DFT results

CuLi2O2 (space group No. 71) by r2SCAN+U → magnetic moment per atom 0.00 μ_B/atom; vs lab value: saturation moment per atom = 0.198 μB (single crystal, in a saturating field, 1.45 K, pulsed-field magnetization to 60 T)
CrNaSeS (space group No. 160), at 300 K by DFT (r2SCAN) → median mean free path of heat-carrying phonons 20 nm, median speed of heat-carrying phonons 2.6 km s⁻¹, median heat-carrier lifetime 7.3 ps